Calculated properties

intermetallic V3Pt5 in Cmmm by SevenNet-0 (machine-learned potential) -> volume 14.6 Å³ per atom
iron orthotitanate in Imma by rev-vdW-DF2 -> volume 10.6 Å³ per atom [experimental value: Fe2TiO4 (Fd-3m): volume = 11.14 Å³/atom (diffraction)]
AcGaF6 in R-3m by DFT (PBEsol) -> volume 12.7 Å³ per atom
TaMn2Pt9 in P4/mmm by r2SCAN meta-GGA -> volume 15.2 Å³ per atom
Hg2Cd3S3Te2 in R3m by HSE06 hybrid DFT -> volume 29.3 Å³ per atom
intermetallic Li4TlInBi2 in P4/mmm by r2SCAN meta-GGA -> volume 22.5 Å³ per atom
KSr2Si4O10F in P2_1/c by r2SCAN meta-GGA -> volume 14.6 Å³ per atom
intermetallic Ca2Pd2Zn in C2/m by r2SCAN meta-GGA -> volume 21.2 Å³ per atom